{"formula": "SnZrSe4", "sg": "I-4", "xc": "TASK", "electron effective mass m* [m_e]": 0.66}
{"formula": "zinc silicon diarsenide", "sg": "#122", "case": "fixed SnSiAs2 cell", "xc": "DFT-PBEsol", "reflectivity R(λ = 589 nm) [%]": 50.68, "real part of the complex refractive index at 589 nm": 3.697, "Im(ñ) at 589 nm": 2.815, "real part of the complex refractive index at 193 nm": 1.015, "Im(ñ) at 193 nm": 2.220, "expt.": "unstrained ZnSiAs2 (chalcopyrite, I-42d): refractive index = 3.19 (at 10600 nm)"}
{"formula": "SrHo2S4", "sg": "Pnma", "xc": "DFT-HSE06", "remark": "4f levels left out", "calculated Eg (direct) [eV]": 2.70}
{"formula": "MoSTe/PtSeTe heterobilayer", "xc": "r2SCAN+rVV10", "binding energy between the layers [meV/Å^2]": 15.74, "interlayer distance [Å]": 3.902, "interface dipole Δ [eV]": -0.112}
{"formula": "CsPb2IF4", "sg": "P4/mmm", "xc": "DFT-r2SCAN", "hull distance [meV atom⁻¹]": 35, "atomisation energy per atom [eV atom⁻¹]": 3.71, "calculated density [g/cc]": 6.48, "spin-orbit-corrected formation energy per atom [eV atom⁻¹]": -2.240}
{"formula": "Sr3Pd4In4", "sg": "Immm", "xc": "DFT-r2SCAN", "elastic stiffness C44 [GPa]": 17.5, "elastic stiffness C55 [GPa]": 16.1, "elastic stiffness C66 [GPa]": 48.2}
{"formula": "cubic GeTe (100) deposited on tetragonal SnO2 (100)", "xc": "r2SCAN+rVV10", "work of interfacial separation [J/m2]": 0.47, "smallest cross-interface atomic separation [Å]": 1.86, "interface dipole Δ [eV]": -1.12}
{"formula": "Ce3Ni2B2N3", "sg": "#139", "case": "biaxially strained by -0.5% in the (001) plane", "xc": "DFT-r2SCAN", "volume [A^3/atom]": 12.7, "expt.": "unstrained Ce3Ni2B2N3 (I4/mmm): volume = 13.01 Å³/atom (diffraction)"}
{"formula": "La2ZnS4", "sg": "#62", "xc": "r2SCAN+rVV10", "hole effective mass along the c axis [m_e]": 1.2, "mh* (∥ a) [m_e]": 2.5, "hole eff. mass (b direction) [m_e]": 3.4}
{"formula": "Sc8FeGa3", "sg": "P63mc", "xc": "DFT-r2SCAN", "worst-axis ρ0λ [×10⁻¹⁶ Ω m²]": 63.7, "degree of spin polarization of the current [%]": -24}
{"formula": "Cu7Te4", "sg": "#164", "xc": "DFT-r2SCAN", "n(Cu 3d) per atom summed over filled states": 9.8, "occupied Cu 3d band center relative to the Fermi level [eV]": -2.87, "n(Te 5s) per atom summed over filled states": 1.8, "occupied Te 5s band center relative to the Fermi level [eV]": -11.80, "n(Te 5p) per atom summed over filled states": 4.6, "occupied Te 5p band center relative to the Fermi level [eV]": -3.55}
{"formula": "Ba2Mg4In3Ga", "sg": "P-4m2", "xc": "DFT-r2SCAN", "absolute value of the nuclear quadrupole coupling constant of gallium [MHz]": 25.2, "highest zero-field quadrupole resonance frequency of the Ga nuclei [MHz]": 12.6}
{"formula": "chromium orthovanadate", "sg": "#13", "xc": "r2SCAN+U shifted to the HSE06 gap", "calculated optical absorption onset relative to Eg [eV]": 0.20, "E_onset (direct absorption, α = 10/μm) [eV]": 2.53, "direct optical absorption coefficient α at λ = 589 nm [per μm]": 0.00, "maximum theoretical PV efficiency for a 0.5-micrometer-thick absorber (direct absorption only) [%]": 14.0}
{"formula": "TiMoGaC", "sg": "#187", "xc": "DFT-r2SCAN", "EFG tensor eigenvalue Vzz for Ti [×10²¹ V/m²]": 1.80, "Ti quadrupolar asymmetry parameter ηQ": 0.00, "absolute value of the nuclear quadrupole coupling constant of titanium [MHz]": 10.7, "highest zero-field quadrupole resonance frequency of the Ti nuclei [MHz]": 2.30, "EFG tensor eigenvalue Vzz for Mo [×10²¹ V/m²]": 1.04, "Mo quadrupolar asymmetry parameter ηQ": 0.00}
{"formula": "Nb2Co3Pt2", "sg": "C2/m", "xc": "DFT-r2SCAN", "DOS at EF with SOC [per eV per atom]": 0.65, "cohesive energy Ec including the spin-orbit interaction [eV atom⁻¹]": 5.58}
{"formula": "Na2B12H12", "sg": "P21/c", "case": "electrons", "xc": "r2SCAN + spin-orbit coupling", "thermopower S with 1e+18 carriers/cm³ at 300 K [uV/K]": -416, "thermopower S with 1e+19 carriers/cm³ at 300 K [uV/K]": -225, "thermopower S with 1e+20 carriers/cm³ at 300 K [uV/K]": -75}
{"formula": "Zr6AlAs2", "sg": "#189", "case": "(10-10)-oriented surface, 12.7 Å thick", "xc": "DFT-HSE06", "density of states within about 0.2 eV of the Fermi energy [states/eV per atom]": 0.600}
{"formula": "La2Pd4AuZn3", "sg": "#115", "xc": "DFT-r2SCAN", "N(EF) [per eV per atom]": 0.46}
{"formula": "LaRhGeO", "sg": "#129", "xc": "DFT-r2SCAN", "remark": "metallic, and in good metals electrons carry most of the heat", "bulk-to-shear modulus ratio": 2.07, "longitudinal elastic wave velocity (vl) [km s⁻¹]": 4.56, "transverse speed of sound [km s⁻¹]": 2.47, "mean sound velocity vm [km s⁻¹]": 2.76, "Debye characteristic temperature [K]": 310, "κ_min [W/m·K]": 0.76}
{"formula": "ZnCu7", "sg": "#225", "xc": "DFT (LDA)", "formation energy per atom [eV atom⁻¹]": -0.04}
{"formula": "La4CoPd", "sg": "#15", "xc": "DFT-r2SCAN", "worst-axis ρ0λ [×10⁻¹⁶ Ω m²]": 40.2, "degree of spin polarization of the current [%]": -4}
{"formula": "NbSe2Cl2", "sg": "#2", "xc": "DFT-HSE06", "calculated single-layer band gap [eV]": 2.09}
{"formula": "rutile-type zirconium oxide", "xc": "HSE06@PBE", "calculated smallest valence-to-conduction band gap at the same k-point [eV]": 5.580, "expt.": "ZrO2 (monoclinic, P21/c): smallest direct gap = 5.3 eV (electron energy loss spectroscopy)"}
{"formula": "Ta2Co3NiSi6", "sg": "#160", "case": "under 12 GPa", "xc": "LAK", "calculated Eg [eV]": 0.00}